DFT results

With r²SCAN + SOC, we obtain for holes in BaHI [P4/nmm] a thermopower at 900 K for a doping level of 1e+18 cm⁻³ of 640 μV K⁻¹, a thermopower at 900 K for a doping level of 1e+19 cm⁻³ of 443 μV K⁻¹, a thermopower at 900 K for a doping level of 1e+20 cm⁻³ of 257 μV K⁻¹ and a thermopower at 900 K for a doping level of 1e+21 cm⁻³ of 122 μV K⁻¹.
With r²SCAN, we obtain for Au2AgMn [Fm-3m] a plasma energy of 6.16 eV, a root-mean-square Fermi velocity of 9.44 ×10⁵ m/s and a product of electrical resistivity ρ and carrier mean free path λ of 12.5 ×10⁻¹⁶ Ω m².
Calculations on Al3AuSr [I4mm] with PET-OMAD-S (machine-learned potential) yield an elastic tensor component C44 of 44.82 GPa, a Poisson's ratio νH in the Hill approximation of 0.283, an isotropic aggregate VP of 4.420 km s⁻¹, a polycrystalline transverse sound velocity of 2.429 km s⁻¹ and an elastic-constant Debye temperature TD of 292.4 K.
With r²SCAN+rVV10, we obtain for PtTe [R-3m] a volume of 23 Å³/atom. In the lab, it shows a volume of 22.65 Å³/atom (diffraction).